Computed values

formula  symmetry  case  functional  remark  volume [Å³/atom]  experimental value
NiCu<sub>3</sub>  #139  -  EAM (force field)  -  11.6  -
Ba<sub>2</sub>SrMgSe<sub>2</sub>S<sub>2</sub>  #10  SL with (m, n) = (2, 2)  DFT-r2SCAN  -  29.3  -
InSb  -  +1.2% strain applied along the [110] axis  HISS+SOC  -  34.5  unstrained InSb (F-43m): volume 33.98 Å³/atom (diffraction)
MgGd<sub>3</sub>O  #221  -  MACE-MPA-0 (machine-learned potential)  not the ground state  23.5  -